First-principles data

When tetragonal ZrZnSn2 (P4/mmm) (on the lattice of ZrZnAl2) is calculated with r²SCAN, the softest optical mode frequency at q = 0 (negative if unstable) is 124.7 cm⁻¹.
When trigonal Al6N2PAs3 (P3m1) is calculated with GGA-PBEsol, the formation energy from the elements is -0.45 eV/atom.
When triclinic Lu2Cu(SO4)2(TeO3)2 (P-1) is calculated with r2SCAN+U, the formation energy from the elements is -2.06 eV/atom.
We ran r²SCAN on tetragonal Y2MgCBi (P4/mmm) and found that its plasma frequency is 3.56 eV, its rms Fermi velocity ⟨v_F²⟩^(1/2) is 5.66 ×10⁵ m/s, its bulk resistivity × electron mean free path is 22.2 ×10⁻¹⁶ Ω m², its lowest plasma frequency ω_p is 3.41 eV, its largest principal value of ω_p is 3.84 eV and its ρλ along the most favorable axis is 19.8 ×10⁻¹⁶ Ω m².
We ran r²SCAN on CaMg3O4 (Cmmm) and found that its rate of change of the band gap with pressure is 57.0 meV/GPa, its calculated V(dE_g/dV) is -8.49 eV, its calculated derivative of the smallest direct gap with respect to ln V is -8.49 eV and its K is 149 GPa.
We ran r2SCAN with spin–orbit coupling on holes in Ba2Cu2HfSe5 (C2/m) (remark: The undoped crystal's own electrons and holes change the coefficient by 10 μV/K or more up to 10¹⁸ per cm³ at 300 K, up to 10¹⁹ at 600 K and up to 10²⁰ at 900 K, and the second set's often at heavier doping and lower temperature too. Those values, of which some even have their sign reversed, hang on the gap, and on giving electrons and holes the same relaxation time. r2SCAN usually makes a gap too narrow. HSE06 gives these bands a gap of 0.67 eV) and found that its peak relaxation-time-normalized power factor at 300 K with S at least 100 μV K⁻¹ in absolute value is 3.5 ×10¹⁰ W/(m K² s).
We ran r2SCAN with spin–orbit coupling on positive charge carriers (holes) in monoclinic Ag2As3 (C2/m) (remark: The undoped crystal's own electrons and holes change the coefficient by 10 μV/K or more up to 10¹⁹ per cm³ at 600 K and up to 10²⁰ at 900 K, and the second set's often at heavier doping and lower temperature too. Those values, of which some even have their sign reversed, hang on the gap, and on giving electrons and holes the same relaxation time. r2SCAN usually makes a gap too narrow. HSE06 gives these bands a gap of 0.75 eV) and found that its peak thermoelectric power factor per relaxation time at 300 K is 20 ×10¹⁰ W/(m K² s), its peak thermoelectric power factor per relaxation time at 600 K is 43 ×10¹⁰ W/(m K² s) and its peak thermoelectric power factor per relaxation time at 900 K is 58 ×10¹⁰ W/(m K² s).
When a-SbSeS (atomic ratio Sb:Se:S = 19:47:34) is calculated with r2SCAN+rVV10 (remark: a learned potential made the glass), the density ρ is 4.07 g cm⁻³.
We ran LDA on rhombohedral Sc2ZnAl3 (R-3m) and found that its electronic density of states near the Fermi level (within about 0.2 eV) is 0.700 states/eV per atom.
When orthorhombic CrIrTe (Cmcm) (+1.2% shear strain between [010] and [001]) is calculated with r2SCAN+D3(BJ), the softest optical mode frequency at q = 0 (negative if unstable) is 78.84 cm⁻¹.
We ran r2SCAN+rVV10 on monoclinic Cs6AuH2Br3 (C2/m) and found that its Br 4p orbital occupancy per atom is 5.8 and its occupied Br 4p band centre relative to the VBM is -2.01 eV.
We ran r2SCAN+U shifted to the HSE06 gap on triclinic Ca2FeWO6 (P-1) and found that its calculated blueshift of the absorption onset from the bandgap is 0.22 eV, its direct absorption onset at α = 10 μm⁻¹ is 2.65 eV, its 589 nm absorption coefficient due to k-conserving transitions is 0.28 per μm and its η_max of an ideal 0.5 μm thick solar cell (direct transitions only) is 16.1 %.
We ran r2SCAN+rVV10 on Hg3ZrSe2Cl6 (P21/c) and found that its electric field gradient (EFG) V_zz at zirconium nuclei is 1.18 ×10²¹ V/m², its quadrupole asymmetry parameter for zirconium is 0.55, its absolute value of the nuclear quadrupole coupling constant of zirconium is 5.03 MHz, its highest Zr NQR frequency is 1.43 MHz, its electric field gradient (EFG) V_zz at selenium nuclei is -12.4 ×10²¹ V/m² and its quadrupole asymmetry parameter for selenium is 0.21.
We ran HSE06 on orthorhombic La2MgGaS5 (Cmc21) and found that its calculated energy gap is 0.00 eV.
When monoclinic Zn8S6TeSe (Pm) is calculated with MACE-MPA-0 (machine-learned potential), the arithmetic mean of the Voigt and Reuss shear moduli is 29.12 GPa, the E_Hill is 75.71 GPa, the Hill-averaged Poisson ratio is 0.300, the speed of sound (longitudinal, polycrystalline) is 4.812 km/s, the v_t (polycrystal) is 2.572 km/s and the Debye characteristic temperature from elastic data is 306.5 K.
When orthorhombic PdAu5Zn4 (Cmmm) is calculated with HSEsol, the cell volume per atom is 15.3 A^3/atom.
When TlMoHCl6 (P1) is calculated with r2SCAN+U+rVV10, the H–Cl nearest-neighbor distance is 1.42 Å, the Mo–Cl nearest-neighbor distance is 2.34 Å and the Tl–Cl nearest-neighbor distance is 3.21 Å.
We ran r2SCAN+rVV10 on Zn4SeS3 (P-43m) and found that its max. AOFM for longitudinal acoustic waves is 2.73 10⁻¹⁵ s³/kg, its maximum Brillouin figure of merit n⁷p²/(ρv) is 61.0 10⁻⁹ m² s/kg, its pressure coefficient of the mean refractive index is -0.17 10⁻³ per GPa and its highest photoelastic stress coefficient is 19.51 per TPa.
We ran r²SCAN on monoclinic RbSiH2 (C2) (+1% biaxial strain in the (100) plane) and found that its softest optical mode frequency at q = 0 (negative if unstable) is 55.62 cm⁻¹, its mean high-frequency relative permittivity is 3.159 and its direction-averaged n(0) is 1.777.
We ran HSE06 on rhombohedral Ag6IF12 (R-3) and found that its calculated energy gap is 0.00 eV.
We ran r2SCAN+rVV10 on C13H9ClN2O2S (P-1) and found that its electric field gradient (EFG) V_zz at sulfur nuclei is 2.32 ×10²¹ V/m², its quadrupole asymmetry parameter for sulfur is 0.90, its absolute value of the nuclear quadrupole coupling constant of sulfur is 3.89 MHz, its highest S NQR frequency is 2.19 MHz, its electric field gradient (EFG) V_zz at chlorine nuclei is 34.7 ×10²¹ V/m² and its quadrupole asymmetry parameter for chlorine is 0.10.
When orthorhombic NiRhGaAl (Pmmm) is calculated with r²SCAN, the Ga 4p orbital occupancy per atom is 2.3, the Ga 4p-band center vs. E_F (occupied states) is -4.75 eV, the Al 3p orbital occupancy per atom is 2.1 and the Al 3p-band center vs. E_F (occupied states) is -4.89 eV.
In experiments on GdScO3 (Pnma), the volume is 12.47 Å³/atom (diffraction). We ran r²SCAN on orthorhombic GdScO3 (Imma) and found that its cell volume per atom is 12.7 A^3/atom.
When hexagonal ZrRhGe (P-62m) is calculated with r²SCAN, the average QTAIM charge of Zr is 1.69 e, the average QTAIM charge of Rh is -1.32 e and the average QTAIM charge of Ge is -0.38 e.